Within r²SCAN+U+rVV10, Na6FeBr6Cl2 (space group Fm-3m) is found to have a NN Fe–Br separation of 2.67 angstrom and a NN Na–Cl separation of 2.88 angstrom. Within DFT (r2SCAN), the titanium(III) oxyfluoride(100) surface (space group P2_1/c, No. 14) is found to have a surface formation energy of 0.77 J/m^2. Within DFT (r2SCAN), Hf2CoCuGe2 (space group P3m1) is found to have a color coordinate L* of 76, a CIE a* of 0.00, a yellowness (b*) of 0.00 and a colour coordinate C* (CIELAB) of 1. Within r²SCAN+rVV10, Sr2CaAl2As4 (space group C2/m, No. 12) is found to have an occupation n_3p per Al atom of 1.9, an occupation n_4s per As atom of 1.6, a centre of gravity of the occupied As 4s states with respect to the top of the valence band of -10.60 eV, an occupation n_4p per As atom of 4.4 and a centre of gravity of the occupied As 4p states with respect to the top of the valence band of -2.54 eV. Na_Ba in Ba2Sn (space group Pnma, No. 62) (4c site at fractional coordinates (0.15, 0.25, 0.58), growth optimized for forming this defect) was studied in r²SCAN with HSE06 band edges, where its formation energy with the Fermi level at midgap equals 0.20 eV. Os_Ta in amorphous Ta2O5 (averaged over sites) was studied in DFT (r2SCAN) (remark: the same calculation in HSE06 failed its lab check; a learned potential made the glass), where its transition level ε(+/0) measured from the VBM equals 1.63 eV, its transition level ε(0/-) measured from the VBM equals 2.43 eV, its transition level ε(-/2-) measured from the VBM equals 2.94 eV and its transition level ε(2-/3-) measured from the VBM equals 3.40 eV. xenotime-type lutetium(III) phosphate was studied in SCAN, where its lattice constant a equals 6.783 angstrom and its unit-cell edge length c equals 5.941 angstrom. In the lab, it shows a = 6.79, c = 5.956 Å (298 K, diffraction). Within DFT (r2SCAN), SnGe2 (space group C2221) is found to have a theoretical bandgap energy of 0.24 eV. Within r²SCAN+SOC, BaCaSn (space group Pnma) (remark: The undoped crystal's own electrons and holes change the coefficient by 10 μV/K or more up to 10¹⁹ per cm³ at 600 K and up to 10²⁰ at 900 K, and the second set's often at heavier doping and lower temperature too. Those values, of which some even have their sign reversed, hang on the gap, and on giving electrons and holes the same relaxation time. r2SCAN usually makes a gap too narrow. HSE06 gives these bands a gap of 0.57 eV) is found to have a S (undoped, 300 K) of -377 μV K⁻¹, a S (undoped, 600 K) of -231 μV K⁻¹ and a S (undoped, 900 K) of -179 μV K⁻¹. the Sr3In11(011) surface (space group Immm, No. 71) (terminated by half a plane of In, with In and Sr beneath) was studied in DFT (r2SCAN), where its workfunction equals 3.81 eV. Within DFT (r2SCAN), Ge(SO3)2 (space group P2_1/c, No. 14) is found to have a Pugh's ratio B/G of 1.37, a longitudinal sound velocity vL of 5.25 km/s, a speed of sound (transverse waves) of 3.19 km/s, an average elastic wave velocity vm of 3.53 km/s, a Debye temperature (ΘD) of 446 K and an amorphous limit of the lattice thermal conductivity of 1.2 W/(m·K). Rb2Zn2OS2 (space group C2/m, No. 12) was studied in DFT (r2SCAN), where its main component Vzz of the EFG tensor at Rb equals -2.30 ×10²¹ V/m², its (Vxx − Vyy)/Vzz at the Rb site equals 0.94, its magnitude of CQ(Rb) equals 7.42 MHz, its highest Rb NQR frequency equals 4.22 MHz, its main component Vzz of the EFG tensor at Zn equals -5.89 ×10²¹ V/m² and its (Vxx − Vyy)/Vzz at the Zn site equals 0.62. Within DFT (r2SCAN), the GaP (110)/NiB interface is found to have an interfacial energy of 1.09 J/m^2. Within DFT (r2SCAN), Pd3Ag (space group Imm2, No. 44) is found to have a N(EF) of 1.05 per eV per atom. Within MN12-SX, 1T-HfS2 (space group P-3m1) is found to have a theoretical bandgap energy of 2.08 eV. As measured, it has a band gap of 1.96 eV (indirect). Recoil-free γ-ray resonance absorption by neptunium-237 in NpSe3 (space group P2_1/m, No. 11) was studied in r²SCAN+rVV10, where its isomer shift at Np nuclei (NpAl2 standard) equals 5 mm/s. GaAlSeS (space group P3m1) was studied in r²SCAN+rVV10 and r²SCAN, where its mean polar LO phonon energy equals 42 meV. Within DFT (r2SCAN), Ag2ZnSiS2Se2 (space group C2, No. 5) is found to have a theoretical bandgap energy of 1.24 eV. Within r²SCAN with HSE06 band edges, Ho on the Ag site in Cu$_{3}$Ag$_{3}$P$_{2}$S$_{8}$ (space group P1) (site at 0.48 0.3 0.49, multiplicity 1, Wyckoff letter a) is found to have an unpaired electron count excluding 4f shells at charge +2 of 0.00, an unpaired electron count excluding 4f shells at charge +1 of 1, an unpaired electron count excluding 4f shells at charge 0 of 0.00 and an unpaired electron count excluding 4f shells at charge -2 of 0.00. P-type transport in Mg7Si8O22(O2) (space group C2/m, No. 12) was studied in r²SCAN+SOC (remark: The holes are so heavy that they may hop rather than move in bands, which the calculation assumes), where its Seebeck coefficient at 900 K and a carrier concentration of 1e+18 cm⁻³ equals 724 μV K⁻¹, its Seebeck coefficient at 900 K and a carrier concentration of 1e+19 cm⁻³ equals 526 μV K⁻¹, its Seebeck coefficient at 900 K and a carrier concentration of 1e+20 cm⁻³ equals 326 μV K⁻¹ and its Seebeck coefficient at 900 K and a carrier concentration of 1e+21 cm⁻³ equals 108 μV K⁻¹. Sn substituting for Ge (site 1 of 2) in Ge3Te4 (space group R-3m) (1 in 12) was studied in hybrid DFT (HSE06) (remark: doubtful: it includes the strain energy of another functional's geometry), where its substitutional energy equals -0.48 eV. Sr3RhN3 (space group P6_3/m, No. 176) was studied in DFT (r2SCAN), where its Pugh's ratio B/G equals 1.86, its longitudinal sound velocity vL equals 4.94 km/s, its speed of sound (transverse waves) equals 2.76 km/s, its average elastic wave velocity vm equals 3.08 km/s, its Debye temperature (ΘD) equals 341 K and its amorphous limit of the lattice thermal conductivity equals 0.81 W/(m·K). MnNi2Pt3 (space group Cmmm, No. 65) was studied in DFT (r2SCAN), where its occupation n_3d per Mn atom equals 5.5, its normalized first moment of the occupied Mn 3d projected density of states about EF equals -3.07 eV, its occupation n_3d per Ni atom equals 8.7, its normalized first moment of the occupied Ni 3d projected density of states about EF equals -2.08 eV, its occupation n_5d per Pt atom equals 9.0 and its normalized first moment of the occupied Pt 5d projected density of states about EF equals -3.64 eV. Within DFT (r2SCAN), Mg3ZrNi8 (space group P3m1, No. 156) is found to have an E_form of -0.26 eV per atom.